Calculated properties

According to MACE-MPA-0 (machine-learned potential), TiNbMo2 (space group #225) has a frequency of the lowest Γ-point optical mode (negative values denote imaginary frequencies) of 160.1 cm⁻¹. At the DFT (PBEsol) level, NaRhO2 (space group #166) (in the CuRhO2 lattice) shows a frequency of the lowest Γ-point optical mode (negative values denote imaginary frequencies) of -202.1 cm⁻¹. At the DFT (PBE) level, Cu3Au-type TiZn3 shows a frequency of the lowest Γ-point optical mode (negative values denote imaginary frequencies) of 136.1 cm⁻¹. According to DFT (PBEsol), NaP3 (space group #166) has a frequency of the lowest Γ-point optical mode (negative values denote imaginary frequencies) of 55.37 cm⁻¹. According to DFT (r2SCAN), WMoCSi (space group #156) has a frequency of the lowest Γ-point optical mode (negative values denote imaginary frequencies) of 168.7 cm⁻¹, a phonon-limited basal-plane resistivity at 300 K of 31.73 micro-ohm cm, a phonon contribution to the c-axis resistivity at 300 K of 14.95 micro-ohm cm, a dimensionless electron–phonon coupling λel-ph of 0.339 and a mean free path of electrons at 300 K of 7.383 nm. According to DFT (r2SCAN), TaVWC2 (space group #160) has a frequency of the lowest Γ-point optical mode (negative values denote imaginary frequencies) of 96.52 cm⁻¹. According to MACE-MPA-0 (machine-learned potential), TiWRuIr (space group P4mm) has a frequency of the lowest Γ-point optical mode (negative values denote imaginary frequencies) of 71.27 cm⁻¹. According to MACE-MPA-0 (machine-learned potential), L12 Ag3In (under biaxial strain of -0.5% in the (001) plane) has a frequency of the lowest Γ-point optical mode (negative values denote imaginary frequencies) of 81.16 cm⁻¹. At the DFT (PBEsol) level, w-aluminum nitride shows a frequency of the lowest Γ-point optical mode (negative values denote imaginary frequencies) of 234.4 cm⁻¹, an average κL at 300 K of 309.9 W m⁻¹ K⁻¹, a phonon thermal conductivity κph in the plane normal to c at 300 K of 320.9 W m⁻¹ K⁻¹, a c-axis phonon thermal conductivity κph at T = 300 K of 287.8 W m⁻¹ K⁻¹ and an orientation-averaged phonon thermal conductivity at 300 K for isotopically pure material of 310.2 W m⁻¹ K⁻¹. Measurements on it find a thermal conductivity of 285 W/(m K) (295 K), a thermal conductivity of 285 W/(m K) (wurtzite, 300 K, highest measured value) and a thermal conductivity of 180 W/(m K) (substrate ceramic). According to DFT (r2SCAN), MoWSi4 (space group Cmmm) has a frequency of the lowest Γ-point optical mode (negative values denote imaginary frequencies) of 185.8 cm⁻¹. At the DFT (PBEsol) level, scheelite-type CaMoO4 (space group I41/a) shows a frequency of the lowest Γ-point optical mode (negative values denote imaginary frequencies) of 104.5 cm⁻¹. According to DFT (PBEsol), rhombohedral lanthanum aluminate (space group #167) (at 1.5 GPa) has a frequency of the lowest Γ-point optical mode (negative values denote imaginary frequencies) of 28.43 cm⁻¹, an average κL at 300 K of 8.257 W m⁻¹ K⁻¹, a phonon thermal conductivity κph in the plane normal to c at 300 K of 7.559 W m⁻¹ K⁻¹, a c-axis phonon thermal conductivity κph at T = 300 K of 9.653 W m⁻¹ K⁻¹ and an orientation-averaged phonon thermal conductivity at 300 K for isotopically pure material of 8.265 W m⁻¹ K⁻¹. In the lab, LaAlO3 (R-3c) at ambient pressure shows a thermal conductivity of 0.32 W/(cm K) (single crystal, substrate at superconducting YBCO bolometer operating temperature) and a thermal conductivity of 9 W/(m K) (295 K). According to DFT-LDA, IrCuAl2 (space group #187) has a frequency of the lowest Γ-point optical mode (negative values denote imaginary frequencies) of 85.57 cm⁻¹. At the DFT (PBE) level, ordered Ta0.5Nb0.5W (space group #47) shows a frequency of the lowest Γ-point optical mode (negative values denote imaginary frequencies) of 138.6 cm⁻¹. At the DFT-LDA level, CaF2-type nickel disilicide (at 8 GPa) shows a frequency of the lowest Γ-point optical mode (negative values denote imaginary frequencies) of 342.4 cm⁻¹. At the DFT-LDA level, NiAs-type nickel(II) sulfide shows a frequency of the lowest Γ-point optical mode (negative values denote imaginary frequencies) of 101.3 cm⁻¹. According to DFT (PBEsol), Ca2AsCl (space group #166) has a frequency of the lowest Γ-point optical mode (negative values denote imaginary frequencies) of 83.93 cm⁻¹, an ε∞ (isotropic average) of 6.145 and an orientationally averaged refractive index in the long-wavelength limit of 2.479. According to PET-OMat-S (machine-learned potential), AlBNAs (space group #160) has a frequency of the lowest Γ-point optical mode (negative values denote imaginary frequencies) of 154.3 cm⁻¹. According to DFT-LDA, Al2PSb (space group R3m) (-2.4% biaxial strain in the (11-20) plane) has a frequency of the lowest Γ-point optical mode (negative values denote imaginary frequencies) of 61.69 cm⁻¹. According to DFT (PBEsol), magnesium antimonide (Mg3Sb2) (space group #164) (under biaxial strain of +3% in the (0001) plane) has a frequency of the lowest Γ-point optical mode (negative values denote imaginary frequencies) of 68.91 cm⁻¹. At the DFT (PBEsol) level, ScAl2N3 (space group #119) shows a frequency of the lowest Γ-point optical mode (negative values denote imaginary frequencies) of 208.0 cm⁻¹, an ε∞ (isotropic average) of 5.561, an orientationally averaged refractive index in the long-wavelength limit of 2.358 and an extraordinary minus ordinary refractive index of 0.032. At the PET-OMAD-S (machine-learned potential) level, Al2NP (space group R-3m) shows a frequency of the lowest Γ-point optical mode (negative values denote imaginary frequencies) of 229.5 cm⁻¹. At the PBE+D3(BJ) level, wurtzite gallium antimonide shows a frequency of the lowest Γ-point optical mode (negative values denote imaginary frequencies) of 31.87 cm⁻¹. According to DFT (PBEsol), ScGaAl2N4 (space group #99) has a frequency of the lowest Γ-point optical mode (negative values denote imaginary frequencies) of 149.6 cm⁻¹.